GW (G0W0@r²SCAN) gives Hf3GeO8 (P-43m) a computed electronic band gap of 6.57 eV. PBEsol predicts that ZnTl3AsSe4 (P1) (remark: doubtful: the gap is so narrow that the bands may be crossed or inverted) has a computed electronic band gap of 0.09 eV. r2SCAN predicts that Ca2ZnSi (P2_1/m) has a computed electronic band gap of 0.00 eV. HSE06 gives ZnSnSe (P3m1) a computed electronic band gap of 0.00 eV. HSE06 gives In5GaP4Sb2 (C222) (-0.5% uniaxial strain along [010]) a computed electronic band gap of 0.71 eV. HSE06 predicts that RbCu2PuBr6 (R-3) has a computed electronic band gap of 2.89 eV. LDA predicts that InGa5B2Sb8 (R3m) has a computed electronic band gap of 0.00 eV. G0W0 with spin-orbit coupling predicts that Ti3SnO8 (P2/m) has a computed electronic band gap of 3.56 eV. HSE06 gives Ba2PtAu (Amm2) (pressure: 6 GPa) a computed electronic band gap of 0.00 eV. r2SCAN gives CrPd6Te2 (I4mm) a computed electronic band gap of 0.00 eV. HSE06 predicts that Ga4CO4 (Cmc2_1) has a computed electronic band gap of 4.20 eV. HSE06 gives Cu3CoS4 (P-43m) a computed electronic band gap of 0.00 eV. HSE06 gives Mg2(PO4)Cl (Pna2_1) a computed electronic band gap of 6.95 eV. SOGGA gives RbAu2PSe4 (I222) (at 1.5 GPa) a computed electronic band gap of 0.27 eV. r2SCAN predicts that NiP3 (Im-3) has a computed electronic band gap of 0.00 eV. HSE06 gives indium(II) sulfide (InS) (P6_3/mmc) a computed electronic band gap of 1.63 eV. In experiments on InS (β, orthorhombic, Pnnm), the band gap is 2.07 eV (indirect). HSE06 gives Ti2PdGe2 (P4/mbm) a computed electronic band gap of 0.00 eV. HSE06 predicts that K2ZrTeS2 (Cmcm) has a computed electronic band gap of 1.68 eV. HSE06 predicts that magnesium boronitride (Mg3BN3) (P4/mmm) has a computed electronic band gap of 1.25 eV. HSE06 gives LaNiPdSnSb (P4/nmm) a computed electronic band gap of 0.00 eV. B3LYP predicts that Zn3In2S6 (P3m1) has a computed electronic band gap of 0.68 eV. As measured, Zn3In2S6 (P3m1) has a band gap of 2.8 eV (optical absorption). r²SCAN+rVV10 predicts that MgAl2SiN4 (I-42m) has a computed electronic band gap of 3.77 eV. PBEsol+SOC gives Rh2Pd2SbAs (P4mm) (uniaxial [110] strain of +2%) a computed electronic band gap of 0.00 eV. r2SCAN gives SrNi4Si2 (I4/mcm) a computed electronic band gap of 0.00 eV. N12-SX gives TiV3 (P4/mmm) a computed electronic band gap of 0.00 eV. HSE06+D3(BJ) predicts that a freestanding sheet of Nb3Te2 (I4/mmm) (1 ML) has a computed electronic band gap of 0.00 eV. HSE06 gives CdBr (C2/m) a computed electronic band gap of 2.92 eV. HSE06 gives LaNiIrAs2 (P4/nmm) a computed electronic band gap of 0.00 eV. HSE06 predicts that C8H12N2O8Zn (P21/c) has a computed electronic band gap of 3.10 eV. HISS+SOC predicts that HfMoV4 (F-43m) has a computed electronic band gap of 0.00 eV. HSE06 predicts that KNa4SbO5 (C2/m) has a computed electronic band gap of 2.95 eV. HSE06 predicts that Gd2Ti4O11 (C2/c) has a computed electronic band gap of 4.88 eV.